DFT results

Pb6S5 (C2/m) | mBEEF | computed band-gap energy: 0.00 eV
type-V clathrate Si (P63/mmc) | r2SCAN shifted to the HSE06 gap | computed blueshift of the absorption onset from the bandgap: 0.47 eV | optical absorption edge at 10 μm⁻¹ (direct transitions only): 3.06 eV | direct optical absorption coefficient α at λ = 589 nm: 0.085 per μm | ideal solar cell efficiency for a 0.5 μm thick absorber with direct absorption only: 12.5 %
AcP3N6 (Ibam) | DFT-r2SCAN | electron effective mass: 0.74 m_e
TiTaMoRh (F-43m, no. 216) | DFT-PBEsol | wavenumber of the lowest-lying optical phonon at the Brillouin zone centre (negative if imaginary): 173.5 cm⁻¹ | λ: 0.232 | electron mean free path at 300 K: 15.59 nm
Hf5Si3 on Si(110), with segregated Te | DFT-r2SCAN | specific interface energy γi: 1.05 J/m^2
CsRbHg2F8 (I-4, no. 82) | r2SCAN shifted to the HSE06 gap | zero-frequency electronic refractive index: 1.76 | electronic contribution to the dielectric constant: 3.09 | real part of the complex refractive index at 589 nm: 2.04 | long-wavelength Δn: 0.374 | 589 nm birefringence: 0.745 | optical absorption edge at 1 μm⁻¹ (direct transitions only): 2.27 eV
TiW (P4/nmm) | DFT-r2SCAN | avg. Im ε_inter for λ from 800 to 2500 nm: 35
wurtzite aluminum nitride (P6_3mc, no. 186), interstitial Li diffusion, +1 charge state | DFT-HSE06 | migration barrier height along [0 0 1]: 1.42 eV
Ca3Pt4Al4 (I-43m) | DFT-r2SCAN | 5d orbital population per Pt atom (occupied states): 9.3 | centre of gravity of the occupied Pt 5d states with respect to the Fermi energy: -3.56 eV | 3p orbital population per Al atom (occupied states): 2.4 | centre of gravity of the occupied Al 3p states with respect to the Fermi energy: -3.42 eV
GdMoO4 (I4_1/amd, no. 141) | r2SCAN+U | ⟨q_Bader⟩(Gd): 2.25 e | ⟨q_Bader⟩(Mo): 2.49 e | ⟨q_Bader⟩(O): -1.19 e
MgMn5Se6 (C2/m, no. 12) | DFT-r2SCAN | stiffness matrix element C46: 1.9 GPa
C4H8N4 (P2_1/c, no. 14) | r2SCAN+rVV10 | shear modulus: 6.6 GPa | Young modulus: 17.0 GPa | lateral contraction ratio ν: 0.28 | density: 1.40 g cm⁻³ | B: 11.9 GPa | universal anisotropy index A^U: 1.6
orthorhombic LaRh(001) grown on cubic SrO(100), fit 2 | r2SCAN+rVV10 (remark: this method failed a lab check: work of separation) | separation work: 1.03 J/m^2
fcc Ag(111) grown on cubic PoO2(111) | r2SCAN+rVV10 | shortest film–substrate distance: 2.32 angstrom | dipole potential step across the interface: 0.0126 eV
Rb3Sn2(SO4)2Cl3 (C2/m, no. 12) | DFT-r2SCAN | stiffness matrix element C46: 1.2 GPa
magnesium cyanamide (MgCN2) (R-3m, no. 166), pressure: 12 GPa | DFT (LDA) | atomic volume: 9.6 Å3/atom
lacunar spinel AlV4S8 (F-43m, no. 216) | DFT-r2SCAN (remark: has imaginary modes; without LO-TO splitting) | highest Γ-point phonon frequency: 457 cm⁻¹; vs measured: highest zone-centre phonon = 443 cm⁻¹ (single crystal, 295 K, infrared reflectivity)
C11H9FN2O3 (P-1, no. 2) | r2SCAN+rVV10 | 2p orbital population per C atom (occupied states): 2.6 | band center ε_2p − E_VBM of occupied C states: -4.83 eV | 1s orbital population per H atom (occupied states): 0.6 | band center ε_1s − E_VBM of occupied H states: -5.36 eV | 2p orbital population per O atom (occupied states): 4.4 | band center ε_2p − E_VBM of occupied O states: -4.61 eV
ZrTi3S8 (R-3m) | WC (remark: doubtful: it includes the strain energy of another functional's geometry) | ΔHf: -1.50 eV per atom
ilinskite (NaCu5O2(SeO3)2Cl3) | r2SCAN+U | ⟨q_Bader⟩(Na): 0.90 e | ⟨q_Bader⟩(Cu): 1.21 e | ⟨q_Bader⟩(Se): 2.09 e | ⟨q_Bader⟩(Cl): -0.71 e | ⟨q_Bader⟩(O): -1.12 e
cubic lanthanum dihydride, spin polarization neglected | DFT-r2SCAN | density: 5.15 g cm⁻³ | cohesive energy: 3.60 eV per atom | electronic DOS g(EF): 0.304 per eV per atom; vs measured: LaH2 (fcc, Fm-3m): density = 5.14 g/cm³
Y2NBr2Cl (C2/m, no. 12), T = 600 K | r2SCAN+rVV10 | median group velocity of heat-carrying phonons along the direction of highest thermal conductivity: 1.9 km/s | median lifetime of heat-carrying phonons along the direction of highest thermal conductivity: 4.4 ps
KH3P2O6 (P21/c) | DFT-r2SCAN | bulk modulus B: 26 GPa
Tl3Bi3PuS8 (R-3m) | r2SCAN+rVV10 | size of the spin moment per plutonium atom with spin-orbit interaction included: 3.85 μB